Au₂Mo (Cmcm, orthorhombic) | PBEsol+DMFT | γ: 7.692 mJ/(mol K²)
NiRh₄Sr₂P₃ (P4̄m2, tetragonal) | PBEsol+DMFT | γ: 26.40 mJ/(mol K²)
ScMgCa₂S₄ (P2/m, monoclinic) | DFT-r2SCAN | energy above hull (E_hull): 59 meV atom⁻¹ | cohesive energy per atom: 4.84 eV/atom | DOS at the Fermi level: 0.29 per eV per atom | bare electronic specific heat coefficient γ: 5.44 mJ/(mol K²) | crystallographic density Dx: 2.87 g/cm3
Rh₃Te₄ (C2/m, monoclinic) | DFT-r2SCAN | energy above hull (E_hull): 0.0 meV atom⁻¹ | cohesive energy per atom: 4.06 eV/atom | DOS at the Fermi level: 0.41 per eV per atom | bare electronic specific heat coefficient γ: 6.79 mJ/(mol K²) | crystallographic density Dx: 8.75 g/cm3 | ΔEf with SOC: -0.420 eV/atom
L12 SnNi₃ | PBEsol+DMFT | γ: 9.172 mJ/(mol K²); vs measured: SnNi3 (P63/mmc): Sommerfeld coefficient = 9 mJ/(mol K²) (from the heat capacity, on a polycrystal)
YRh3H6 (R32) | DFT-r2SCAN | energy above hull (E_hull): 16 meV atom⁻¹ | cohesive energy per atom: 3.79 eV/atom | DOS at the Fermi level: 0.25 per eV per atom | bare electronic specific heat coefficient γ: 6.0 mJ/(mol K²) | crystallographic density Dx: 7.91 g/cm3
PdBi with Co on 3 of 10 Pd sites | DFT-r2SCAN (remark: it fails the test of stability) | relative formation volume ΔVf/V_elements: -13.1 % | heat of formation: -0.113 eV/atom | formation energy relative to competing phases: 0.101 eV/atom
NaZn13-type Cu₁₃La | DFT-r2SCAN | energy above hull (E_hull): 0.0 meV atom⁻¹ | cohesive energy per atom: 3.97 eV/atom | DOS at the Fermi level: 0.32 per eV per atom | bare electronic specific heat coefficient γ: 10.4 mJ/(mol K²) | crystallographic density Dx: 8.48 g/cm3
Nb₂TaTi (F4̄3m, cubic) | DFT-r2SCAN | energy above hull (E_hull): 55 meV atom⁻¹ | cohesive energy per atom: 6.32 eV/atom | DOS at the Fermi level: 1.42 per eV per atom | bare electronic specific heat coefficient γ: 13.44 mJ/(mol K²) | crystallographic density Dx: 9.64 g/cm3 | ΔEf with SOC: 0.048 eV/atom
CoIrYSi₂ (I4̄m2, tetragonal) | PBEsol+DMFT | γ: 6.800 mJ/(mol K²)
Ta2WMo3 (P4mm) | r2SCAN, harmonic | edge wavenumber ratio ν_high/ν_low for the first gap in the r2SCAN lattice vibration spectrum (1 in the absence of a gap): 1 | zero-point energy (ZPE) calculated with r2SCAN: 33.9 meV atom⁻¹ | phonon entropy at 298 K calculated with r2SCAN: 181.2 J/(mol K)
potassium hydrogen selenite (KHSeO3) (P1̄, triclinic) | DFT-r2SCAN | vibrational entropy S_vib at T = 50 K: 17.4 J/(mol K) | vibrational entropy S_vib at T = 100 K: 49.8 J/(mol K) | vibrational entropy S_vib at T = 200 K: 102.6 J/(mol K) | vibrational entropy S_vib at T = 298 K: 141.0 J/(mol K) | vibrational entropy S_vib at T = 600 K: 223.2 J/(mol K) | vibrational entropy S_vib at T = 1000 K: 291.0 J/(mol K)
Co3O5F (Pmn21) | r2SCAN+U | energy above hull (E_hull): 170 meV atom⁻¹ | DOS at the Fermi level: 0.20 per eV per atom | bare electronic specific heat coefficient γ: 4.32 mJ/(mol K²) | crystallographic density Dx: 5.81 g/cm3
Y₂GeSe (I4₁/amd, tetragonal) | r2SCAN+rVV10 | energy above hull (E_hull): 0.0 meV atom⁻¹ | cohesive energy per atom: 5.53 eV/atom | DOS at the Fermi level: 0.12 per eV per atom | bare electronic specific heat coefficient γ: 1.12 mJ/(mol K²) | crystallographic density Dx: 5.56 g/cm3
GaIn₃P₄ (P4̄3m, cubic) | DFT-r2SCAN | 300 K volume: 24.45 Å^3/atom | crystal density (300 K): 4.57 g/cm3 | B_static: 72 GPa | K(T = 0 K): 71 GPa | K(T = 300 K): 71 GPa | Cp at room temperature: 180.0 J/(mol K)
hcp Co (P63/mmc), -1.6% uniaxial strain along [1-100] | PBEsol+DMFT | γ: 12.33 mJ/(mol K²); vs measured: unstrained Co (P63/mmc): Sommerfeld coefficient = 4.73 mJ/(mol K²) (low-temperature specific heat)